Simulation summary

crystal & symmetry & system & method & remark & result & measured \\
\hline
cubic RuNiAl2 & Fm-3m, #225 & - & PBEsol & - & C44 123.8 GPa; Hill-averaged Poisson ratio 0.296; vL (polycrystal) 6.696 km s⁻¹; polycrystalline transverse sound velocity 3.605 km s⁻¹; Debye temperature from elastic wave velocities 516.9 K & - \\
monoclinic KNiO2 & C2/m, #12 & double counting: following, kelvin: 600 & PBEsol+DMFT at 600 K, paramagnetic & - & PM-phase electronic gap within DMFT 1.8 eV; maximum persistent local magnetic moment along one axis in the paramagnetic state (DMFT) 1.1 μ_B; largest equal-time local moment ⟨m_z²⟩^(1/2) from dynamical mean-field theory (DMFT) 1.35 μ_B & - \\
cubic LiCo2Ge & Fm-3m, #225 & - & r2SCAN & - & lattice parameter along the a axis 5.542 Å; crystallographic density Dx 7.705 g cm⁻³; avg. NN distance rNN 2.400 Å & a = 5.673 Å (diffraction) \\
epsilon-FeSi & P213 & at 1.5 GPa & PBEsol & - & lowest zone-center optical phonon frequency (negative if imaginary) 214.1 cm⁻¹; direction-averaged lattice contribution to the thermal conductivity at 300 K 24.42 W/(m·K); average lattice thermal conductivity of the isotopically pure crystal at 300 K 25.00 W/(m·K) & FeSi (P213) at ambient pressure: thermal conductivity = 10 W/(m K) (298 K) \\
Cu & - & +1% [111] uniaxial strain & PBEsol & - & cell volume per atom 11.4 Å³ per atom & unstrained Cu (Fm-3m): volume = 11.60 Å³/atom (diffraction) \\
orthorhombic HoVO3 & Pnma, #62 & - & r2SCAN+U & - & ΔEf -3.33 eV/atom & - \\
cubic Mg6SbPN2 & Fm-3m, #225 & - & r2SCAN & - & cell volume per atom 15.4 Å³ per atom & - \\
KIn2PS2 & P-4m2 & - & r2SCAN+rVV10 & - & net spin moment 0.00 μB/atom & - \\
monoclinic Tl2HgI4 & P21, #4 & - & r2SCAN+rVV10 & - & net spin moment 0.00 μB/atom & - \\
orthorhombic ZrCrB4 & Cmmm, #65 & - & r2SCAN & - & maximum magnetic moment on an individual atom 1.30 μ_B; Js 0.00 T; abs(P(EF)) 0.0 %; energy gain of the FM state over the most stable alternative spin configuration -27 meV per magnetic atom & - \\
zinc-blende GaP & F-43m & - & PBE & - & electron effective mass m* 0.32 m_e & electron mass = 0.25 m_e (n-type, cyclotron mass, B along [100], pulsed-field cyclotron resonance) \\
monoclinic TlPO3 & P21, #4 & - & r2SCAN+rVV10 & - & cell volume per atom 16.1 Å³ per atom & - \\
NbVGeC & P-3m1 & - & r2SCAN & - & net spin moment 0.00 μB/atom & - \\
tetragonal SrBeGe2S6 & I4/mcm, #140 & - & HSE06 & - & theoretical direct band gap 3.25 eV & - \\
tetragonal Gd5Mg2Ag10Cd3 & I4/mmm, #139 & - & r2SCAN & - & cell volume per atom 21.4 Å³ per atom & - \\
tetragonal TiTa4C5 & I4/mmm, #139 & - & r2SCAN & - & crystallographic density Dx 12.63 g cm⁻³; energy relative to competing phases 13 meV per atom; cohesive energy per atom 8.24 eV/atom; N(EF) 0.30 per eV per atom & - \\
PdZrS2 & P3m1 & - & r2SCAN & - & rigidity modulus 29 GPa; E 78 GPa & - \\
monoclinic Eu2HgO4 & C2/m, #12 & - & r2SCAN & - & net spin moment 1.71 μB/atom & - \\
tetragonal CsMnO2 & P41212, #92 & - & r2SCAN+U & - & cell volume per atom 19.2 Å³ per atom & - \\
trigonal Ga2AlN3 & P3m1, #156 & +0.8% [0001] uniaxial strain & PBEsol & - & εs 9.8 & - \\
hexagonal Ba3MnS5 & P63/m, #176 & - & r2SCAN+rVV10 & - & net spin moment 0.00 μB/atom & - \\
triclinic K2MgMo2O8·2H2O & P-1, #2 & - & r2SCAN+rVV10 & - & ΔEf -2.01 eV/atom & - \\
monoclinic RbAgPSe3 & C2/m, #12 & - & r2SCAN+rVV10 & - & cell volume per atom 27.7 Å³ per atom & - \\
NiAs-type BaO & P63/mmc, #194 & - & r2SCAN & - & crystallographic density Dx 6.20 g cm⁻³; cohesive energy per atom 5.18 eV/atom & BaO (Fm-3m): cohesive energy = 983 kJ/mol (298 K, standard enthalpy of atomisation); BaO (rock salt, Fm-3m): density = 5.992 g/cm³ (298 K, X-ray density) \\
tetragonal KIr2B2(0 0 1) surface & I4/mmm, #139 & - & r2SCAN+rVV10 & - & work function 1.51 eV & - \\
cubic Rb2Se & - & (001) plane strained biaxially by +1.2% & PBE & - & cell volume per atom 45.2 Å³ per atom & unstrained Rb2Se (Fm-3m): volume = 42.97 Å³/atom (diffraction) \\
KYS2 & R-3m & - & r2SCAN & - & crystallographic density Dx 3.08 g cm⁻³; energy relative to competing phases -210 meV per atom; cohesive energy per atom 4.91 eV/atom & - \\
Al2PAs & R3m & - & PBE0 & - & theoretical Eg (direct) 3.634 eV & - \\
CuSe3Br & Pmna & - & r2SCAN+rVV10 & - & cell volume per atom 24.9 Å³ per atom & volume = 24.80 Å³/atom (diffraction) \\
monoclinic Ti(SeO3)2 & P21, #4 & - & HSE06 & - & theoretical direct band gap 4.24 eV & - \\
trigonal ScAlN2 & P3m1, #156 & - & PBE & doubtful & electron effective mass m* 0.80 m_e & - \\
wurtzite BP & - & - & PET-OMAD-S (machine-learned potential) & - & C44 117.6 GPa; Hill-averaged Poisson ratio 0.170; estimated Vickers hardness (empirical correlation) 20.77 GPa; vL (polycrystal) 10.73 km s⁻¹; polycrystalline transverse sound velocity 6.769 km s⁻¹; Debye temperature from elastic wave velocities 981.0 K & BP (F-43m): Poisson's ratio = 0.19, Debye temperature = 985 K; BP (sphalerite, F-43m): Knoop hardness = 3200 kgf/mm², or 31.38 GPa \\